DFT results

half-Heusler MgCuSb in F-43m, No. 216 / DFT (LDA) / lowest q = 0 optical phonon frequency ν_opt (minus sign if imaginary): 171.0 cm^-1
Ta4N3 in I4/mmm, No. 139, uniaxial [001] strain of +2.4%, laterally clamped / DFT-r2SCAN / lowest q = 0 optical phonon frequency ν_opt (minus sign if imaginary): 18.01 cm^-1
Tl2CdZnF6 in P4/mmm, No. 123, +2.4% equibiaxial strain in (001) / DFT-PBEsol / lowest q = 0 optical phonon frequency ν_opt (minus sign if imaginary): -52.45 cm^-1 / mean high-frequency relative permittivity: 3.350 / long-wavelength refractive index n_∞ averaged over polarisation directions: 1.830 / birefringence n_∥ − n_⊥ relative to the optic axis: 0.015
fergusonite LuNbO4 in C2/c, No. 15, +2.4% uniaxial deformation along [100] / DFT-PBEsol / lowest q = 0 optical phonon frequency ν_opt (minus sign if imaginary): 107.9 cm^-1 / mean high-frequency relative permittivity: 5.045 / long-wavelength refractive index n_∞ averaged over polarisation directions: 2.246
wurtzite InSb, +1.5% uniaxial deformation along [0001] / PET-OMat-S (machine-learned potential) / lowest q = 0 optical phonon frequency ν_opt (minus sign if imaginary): 30.62 cm^-1
LaSbAs in P-6m2 / SevenNet-l3i5 (machine-learned potential) / lowest q = 0 optical phonon frequency ν_opt (minus sign if imaginary): 67.04 cm^-1
Zr2CrFe3 in R-3m, No. 166 / DFT-PBEsol (remark: not the ground state) / lowest q = 0 optical phonon frequency ν_opt (minus sign if imaginary): 137.7 cm^-1
TiV2Mn3 in P4/mmm, No. 123, in the TiNb2Mn3 lattice / DFT-r2SCAN (remark: doubtful) / lowest q = 0 optical phonon frequency ν_opt (minus sign if imaginary): 124.5 cm^-1
KTaF6 in Fm-3m, No. 225 / DFT-r2SCAN (remark: doubtful: two programs disagree under PBEsol) / lowest q = 0 optical phonon frequency ν_opt (minus sign if imaginary): 14.80 cm^-1
ordered Si0.25Ge0.75O2 in P-4, No. 81, +1.2% equibiaxial strain in (001) / DFT-HSE06 / lowest q = 0 optical phonon frequency ν_opt (minus sign if imaginary): 36.33 cm^-1
SnSb2Te4 in R-3m, -2.4% biaxial strain in the (0001) plane / rVV10 / lowest q = 0 optical phonon frequency ν_opt (minus sign if imaginary): 32.99 cm^-1
C2F6O3 in P-1, at 3 GPa / HSE06+D3(BJ) / lowest q = 0 optical phonon frequency ν_opt (minus sign if imaginary): 48.38 cm^-1
Hf2GaC in P63/mmc, No. 194 / DFT-r2SCAN / lowest q = 0 optical phonon frequency ν_opt (minus sign if imaginary): 53.61 cm^-1
Ga2Al3P4As in Imm2, +1.2% biaxial strain in the (010) plane / DFT-r2SCAN / lowest q = 0 optical phonon frequency ν_opt (minus sign if imaginary): 81.08 cm^-1 / mean high-frequency relative permittivity: 8.354 / long-wavelength refractive index n_∞ averaged over polarisation directions: 2.890
C6HBr2N3O6 in C2, No. 5, 4.5 GPa / r2SCAN+D3(BJ) / lowest q = 0 optical phonon frequency ν_opt (minus sign if imaginary): 52.20 cm^-1
RhNi2Al3 in P4/mmm, No. 123 / PET-OMat-S (machine-learned potential) / lowest q = 0 optical phonon frequency ν_opt (minus sign if imaginary): 122.8 cm^-1
CuAlO2 in Pna21 / DFT-r2SCAN / lowest q = 0 optical phonon frequency ν_opt (minus sign if imaginary): 63.80 cm^-1
VRh in P2/m, No. 10, +2% equibiaxial strain in (001) / DFT-HSE06 / lowest q = 0 optical phonon frequency ν_opt (minus sign if imaginary): 108.8 cm^-1
Ti2Rh in I4/mmm, +1% biaxial strain in the (100) plane / DFT-HSE06 / lowest q = 0 optical phonon frequency ν_opt (minus sign if imaginary): 170.8 cm^-1
GaAl2N3 in P-3m1, No. 164, 12 GPa / DFT-r2SCAN / lowest q = 0 optical phonon frequency ν_opt (minus sign if imaginary): 194.5 cm^-1 / lattice thermal conductivity (κ_xx + κ_yy + κ_zz)/3 at 300 K: 34.48 W/(m K) / κ_lat ⊥ c at 300 K: 36.37 W/(m K) / c-axis lattice thermal conductivity at 300 K: 30.70 W/(m K) / average lattice thermal conductivity of the isotopically pure crystal at 300 K: 34.84 W/(m K)
YAlO3 in P3m1, No. 156 / DFT-PBEsol / lowest q = 0 optical phonon frequency ν_opt (minus sign if imaginary): 139.2 cm^-1 / mean high-frequency relative permittivity: 4.090 / long-wavelength refractive index n_∞ averaged over polarisation directions: 2.022 / birefringence n_∥ − n_⊥ relative to the optic axis: -0.081 [experiment: YAlO3 (Pnma): refractive index 1.97 (mean index), size of the birefringence 0.017 (single crystal, at 589 nm); YAlO3 (orthorhombic distorted perovskite (Pbnm), Pnma): electronic permittivity 3.625 (single crystal, along b, 300 K, spectroscopic ellipsometry)]
Ag2HgSnS3Se in Cm, +2% uniaxial strain along [010], other dimensions held / PET-MAD-S 1.6 (machine-learned potential) / lowest q = 0 optical phonon frequency ν_opt (minus sign if imaginary): 21.67 cm^-1
Ag2ZnSnS2Se2 in Fmm2, No. 42 / DFT (LDA) / lowest q = 0 optical phonon frequency ν_opt (minus sign if imaginary): 38.47 cm^-1
C4H6N2Te2Ge in Pmmn, No. 59, 3 GPa / rVV10 / lowest q = 0 optical phonon frequency ν_opt (minus sign if imaginary): 30.62 cm^-1
ZrRuFeSn in F-43m, No. 216, +1.6% uniaxial deformation along [110] / DFT-r2SCAN / lowest q = 0 optical phonon frequency ν_opt (minus sign if imaginary): 184.5 cm^-1
Li4OCl2 in I4/mmm, No. 139 / SevenNet-0 (machine-learned potential) / lowest q = 0 optical phonon frequency ν_opt (minus sign if imaginary): 42.54 cm^-1
Ga3Al2P3Sb2 in Imm2, No. 44 / PET-OMat-S (machine-learned potential) / lowest q = 0 optical phonon frequency ν_opt (minus sign if imaginary): 50.43 cm^-1
KSbTe2 in R-3m / DFT-PBEsol / lowest q = 0 optical phonon frequency ν_opt (minus sign if imaginary): 75.79 cm^-1
α-PbO2-type GeO2 / DFT-HSE06 / lowest q = 0 optical phonon frequency ν_opt (minus sign if imaginary): 200.5 cm^-1
Ba2ZnO3 in Cmc21, No. 36 / rigid-ion Morse (force field) (remark: doubtful) / lowest q = 0 optical phonon frequency ν_opt (minus sign if imaginary): 66.67 cm^-1
Pd7In in I4/mmm / DFT-PBEsol / lowest q = 0 optical phonon frequency ν_opt (minus sign if imaginary): 99.99 cm^-1
Li5Ag in P-62m / DFT-HSE06 / lowest q = 0 optical phonon frequency ν_opt (minus sign if imaginary): 111.5 cm^-1